Computed values

RbV$_2$MoO$_8$ (space group #2) | r2SCAN+U | mean atoms-in-molecules (AIM) charge on Rb: 0.91 e | mean atoms-in-molecules (AIM) charge on V: 2.28 e | mean atoms-in-molecules (AIM) charge on Mo: 2.79 e | mean atoms-in-molecules (AIM) charge on O: -1.03 e
Laves phase RbBi$_2$ | MS2 | formation energy from the elements: -0.4 eV atom⁻¹
HfPdNiAl (space group #187), point defect Ni$_\text{Pd}^{0}$, 32-atom supercell, referenced to the pure elements | HSE06 (remark: doubtful: it includes the strain energy of another functional's geometry) | E$_{form}$: 0.6 eV
CaTaAs2 (space group R-3m) | r2SCAN | electronic DOS at the Fermi energy: 0.49 per eV per atom
FeZrCl$_6$ (space group #163) | r2SCAN+rVV10 | magnetic moment per atom: 0.0 Bohr magnetons per atom
Na$_2$Hf(BO$_3$)$_2$ (space group #148) | r2SCAN | principal component of the electric field gradient at the sodium site: 0.33 ×10²¹ V/m² | sodium electric field gradient (EFG) asymmetry parameter: 0.00 | Na quadrupolar coupling constant C$_Q$ (absolute value): 0.826 MHz | highest nuclear quadrupole resonance frequency of sodium: 0.413 MHz | principal component of the electric field gradient at the hafnium site: -7.44 ×10²¹ V/m² | hafnium electric field gradient (EFG) asymmetry parameter: 0.00
Li3SnV4O12 (space group P1) | r2SCAN+U | electron occupation of the 5s subshell per tin atom: 0.6 | occupied Sn 5s band center relative to the valence band maximum: -7.52 eV | electron occupation of the 5p subshell per tin atom: 0.8 | occupied Sn 5p band center relative to the valence band maximum: -5.29 eV | electron occupation of the 3d subshell per vanadium atom: 2.9 | occupied V 3d band center relative to the valence band maximum: -4.05 eV
NbMnP (space group #62) | r2SCAN | vibrational free energy at 50 K: 46 meV per atom | vibrational free energy at 100 K: 45 meV per atom | vibrational free energy at 200 K: 34 meV per atom | vibrational free energy at 298 K: 13 meV per atom | vibrational free energy at 600 K: -90 meV per atom | vibrational free energy at 1000 K: -285 meV per atom
Ag$_4$Au$_2$TaNbSe$_4$S$_4$ (space group #25) | PET-MAD-S 1.6 (machine-learned potential) | shear modulus (VRH average): 13.35 GPa | polycrystalline Young's modulus (Hill): 33.88 GPa | frequency of the highest optical mode at Γ in the computed cell: 396.8 cm-1 | alloy formation enthalpy from the P-4m2 parent compounds Ag$_4$Au$_2$TaNbS$_8$ and Ag$_4$Au$_2$TaNbSe$_8$: -4.017 meV per atom | ν$_{VRH}$: 0.269 | longitudinal wave velocity of the polycrystalline aggregate: 2.726 km s⁻¹
scheelite SrWO$_4$ (space group #88) | r2SCAN | axial thermal expansivity (1/a)(da/dT) at 300 K: 8.8 10⁻⁶/K | linear thermal expansion coefficient α$_b$ at 300 K: 8.8 10⁻⁶/K | α$_c$(300 K): 17.8 10⁻⁶/K; vs experiment: linear thermal expansion coefficient 8.61 10⁻⁶/K (in the basal plane, 303.15 to 773.15 K, dilatometry along a), linear thermal expansion coefficient 27.3 10⁻⁶/K (scheelite, single crystal, along c)
Au$_2$CuGa (space group #225) | r2SCAN | G: 16.1 GPa | elastic modulus (E): 46.6 GPa | transverse contraction ratio: 0.45 | mass per unit volume: 14.2 g/cc | B: 143 GPa | Ranganathan–Ostoja-Starzewski anisotropy index: 37
Rb$_2$SeO$_4$ (space group #62) | r2SCAN | centre of the most intense infrared absorption band: 857 cm-1 | integrated IR intensity (strongest peak): 447 km/mol | total IR intensity: 1983 km/mol | largest ω$_{LO}$ among the polar modes: 909 cm-1
Ag$_2$CrTe$_4$ (space group #74) | r2SCAN+rVV10 | electronic DOS at the Fermi energy: 0.52 per eV per atom
LuTaRu$_4$Sn$_2$ (113) surface (space group #123) | r2SCAN | electron work function: 3.9 eV
Ge$_3$AsP$_2$ (space group #12) | r2SCAN | mass per unit volume: 4.16 g/cc | decomposition energy (negative if stable): 1 meV per atom | atomization energy per atom: 3.58 eV atom⁻¹
GaAsO$_3$ (space group #8) | r2SCAN | principal component of the electric field gradient at the gallium site: 6.65 ×10²¹ V/m² | gallium electric field gradient (EFG) asymmetry parameter: 0.07 | Ga quadrupolar coupling constant C$_Q$ (absolute value): 27.5 MHz | highest nuclear quadrupole resonance frequency of gallium: 13.8 MHz | principal component of the electric field gradient at the arsenic site: -28.6 ×10²¹ V/m² | arsenic electric field gradient (EFG) asymmetry parameter: 0.07
Hf2VSnS8 (space group P2/m), sheet, 2 layers | HSE06+D3(BJ) | surface ionization potential (IP): 6.9 eV
zinc blende GaN (space group #216), T = 300 K | r2SCAN | median heat-carrier MFP: 290 nm | κ-weighted median phonon speed: 4.0 km s⁻¹ | median lifetime of the phonons responsible for heat conduction: 50 ps
Ba$_2$Fe$_3$F$_{10}$ (space group #14) | r2SCAN+U | slope of ln(magnetic moment) vs. ln(volume): 0.03 | B: 65.4 GPa
Li$_3$Tl$_3$HgBr$_8$ (space group #166) | r2SCAN+rVV10 shifted to the HSE06 gap | refractive index in the long-wavelength limit: 2.07 | ε$_∞$: 4.30 | 589 nm refractive index: 2.16 | long-wavelength refractive-index anisotropy: 0.081 | birefringence at 589 nm: 0.091 | direct absorption edge (α = 1 μm⁻¹): 3.38 eV
GdLuCu2O2Te2 (space group P4mm) | r2SCAN shifted to the HSE06 gap | calculated excess of the optical onset over the energy gap: 0.23 eV | direct absorption edge (α = 10 μm⁻¹): 3.09 eV | coefficient of direct absorption for 589 nm light: 0.00 per μm | η$_{max}$ of an ideal 0.5 μm thick solar cell (direct transitions only): 15.8 %
SrRuSbO$_6$ (space group #162), random substitutional alloy | r2SCAN | formation energy from the elements: -1.9 eV atom⁻¹
Rb$_2$Ag$_2$TiSe$_4$ (space group #21) | r2SCAN+rVV10 | CBM effective mass: 1.00 m₀
Cs$_4$Nb$_3$Si$_4$O$_{17}$ (space group #12) | r2SCAN | cell volume per atom: 16 Å^3/atom